First-principles data

r2SCAN run on TaO2F (P3121, No. 152) finished: density = 6.44 g/cm³, energy above competing phases = -41 meV/atom, cohesive energy = 6.91 eV/atom
r2SCAN run on MgTl (R-3m, No. 166) finished: volume = 24.3 Å³ per atom [experiment: MgTl (Pm-3m): volume 23.88 Å³/atom (diffraction)]